Calculated properties

L12 TiPd3, +1.6% uniaxial strain parallel to [001] | r²SCAN | V/N: 15 Å³ per atom; vs experiment: unstrained TiPd3 (Pm-3m): volume = 13.94 Å³/atom (diffraction)
YURh6B2 in #225 | PBE | theoretical density: 10.80 g/cc | decomposition energy ΔE_d (compound minus competing phases): 5 meV atom⁻¹ | cohesive energy: 6.42 eV atom⁻¹ | total DOS at the Fermi energy: 0.95 per eV per atom
Fe2NiGa in #216 | r²SCAN | formation energy: -0.2 eV atom⁻¹
Si: the Si(001) surface with 1 B, 1 C, 1 Si and 1 H added, structure 48961c | PBEsol | E − E_start: -1.67 eV
sodium hexafluorophosphate in #182 | PBEsol (remark: without LO-TO splitting) | highest phonon wavenumber at q = 0 (without LO–TO splitting): 857 1/cm
NaMn3O6 in #63 | r²SCAN+rVV10 | magnetic moment: 0.0 μB/atom
zircon-type yttrium chromate(V) | PET-OMat | thermal pressure coefficient at 300 K from a machine-learning potential: 1.69 MPa/K
Ba2SrMoO6 in #148 | r²SCAN | formation energy: -2.9 eV atom⁻¹
CSiO4 in #109 | LDA (remark: doubtful: it includes the strain energy of another functional's geometry) | formation energy: -2.1 eV atom⁻¹
LaThS3 in R3c | r²SCAN+rVV10 | magnetic moment: 0.2 μB/atom
CaNi3CoO8 in C2/m | r²SCAN+U | theoretical density: 4.49 g/cc
rock-salt rubidium fluoride, external pressure of 1 GPa | LDA | orientationally averaged effective hole mass (harmonic average): 2.101 mₑ
Cs2LuAlO4 in #4 | r²SCAN | magnetic moment: 0.0 μB/atom
ordered HgSe0.25S0.75 in #215 | PET-OMAD-S (machine-learned potential) | B_0: 55 GPa
hexagonal molybdenum monophosphide, -0.8% uniaxial strain parallel to [0001] | PET-OMAD-S (machine-learned potential) | E(ε) − E(0): 0.714 meV atom⁻¹ | σ (uniaxial, tension positive): -2.068 GPa
ScZrH6 in #200 | r²SCAN | V/N: 7 Å³ per atom
KNiO2 in #12 | r²SCAN+U | formation energy: -1.3 eV atom⁻¹
rock-salt ZrC in Fm-3m | WC | electronic density of states near the Fermi level (within about 0.2 eV): 0.152 states/eV per atom | Fermi velocity averaged over the Fermi surface: 5.653 10⁵ m/s
TaMoC2 in #164 | r²SCAN | lowest zone-centre optic mode frequency (negative when imaginary): 141.2 1/cm
ZnTe, doped with 10^19.1 cm⁻³ P, grown at 1000 °C with anion share 0.2 | r²SCAN | log10 of the hole concentration in cm⁻³: 19.10 | acceptor ionization energy: 0.0447 eV | dopant supersaturation: -0.744 eV
HfZrC2 in R-3m | r²SCAN | calculated band gap: 0.0 eV
sodium orthogermanate in #2 | r²SCAN | theoretical density: 3.14 g/cc | decomposition energy ΔE_d (compound minus competing phases): -123 meV atom⁻¹ | cohesive energy: 4.05 eV atom⁻¹
antiperovskite Ti3InC, with the lattice vectors of Ti3AlC | PBEsol (remark: without LO-TO splitting) | highest phonon wavenumber at q = 0 (without LO–TO splitting): 706 1/cm
ScHf2TiN5 in #8 | r²SCAN+rVV10 | magnetic moment: 0.0 μB/atom
strontium metaniobate in #147 | r²SCAN | magnetic moment: 0.0 μB/atom
Ba(BH4)Br in #160 | HSE06 | calculated band gap: 6.3 eV
Na7Sn2I11 in C2/m, gap: HSE06, wavelength: 589, thickness: 500 | an independent-particle absorption spectrum (r²SCAN, shifted to HSE06's gap) | calculated blueshift of the optical absorption onset from the electronic band gap: 0.00 eV | optical constant n at 589 nm: 2.56 | optical birefringence at 589 nm: 1.088
ordered Hf0.5Ti0.5CuGe in #107, (100) face, 7.4 Å thick layer | PBEsol | electronic density of states near the Fermi level (within about 0.2 eV): 0.624 states/eV per atom
CV2 in #164, +1.5% biaxial strain parallel to (0001) | PBE | electronic density of states near the Fermi level (within about 0.2 eV): 0.562 states/eV per atom | Fermi velocity averaged over the Fermi surface: 2.170 10⁵ m/s
AgPbOBr in #129 | r²SCAN+rVV10, averaged at 300 K | average hole effective mass: 1.60 mₑ
Hf3BN in #166 | PET-OMAD, quasi-harmonic to first order (on a structure that the potential relaxed and DFT didn't) | orientationally averaged coefficient of linear thermal expansion α at 300 K from a machine-learned interatomic potential: 6.4 10⁻⁶/K | average linear CTE (300–1000 K, MLIP): 7.3 10⁻⁶/K | Grüneisen γ (300 K, ML potential): 1.30 | linear thermal expansion coefficient along the a axis at 300 K from a machine-learning potential: 6.9 10⁻⁶/K | MLIP-predicted axial thermal expansion coefficient α_b at 300 K: 6.9 10⁻⁶/K | coefficient of linear thermal expansion parallel to c at 300 K (machine learning force field): 5.4 10⁻⁶/K
marcasite-type OsP2 in Pnnm | HSE06 | calculated band gap: 1.4 eV; vs experiment: band gap = 1.13 eV (powder, 298 K, diffuse reflectance)